First-principles data

| crystal | space group | case | method | volume calculated with the PBEsol functional [Å^3/atom] | energy of formation ΔEf (GGA-PBEsol) [eV atom⁻¹] | measured |
|---|---|---|---|---|---|---|
| Sc3RhC4 | C2/m | compare: mixture | DFT (PBEsol) | 11.31 | -0.578 | volume = 11.55 Å³/atom (diffraction) |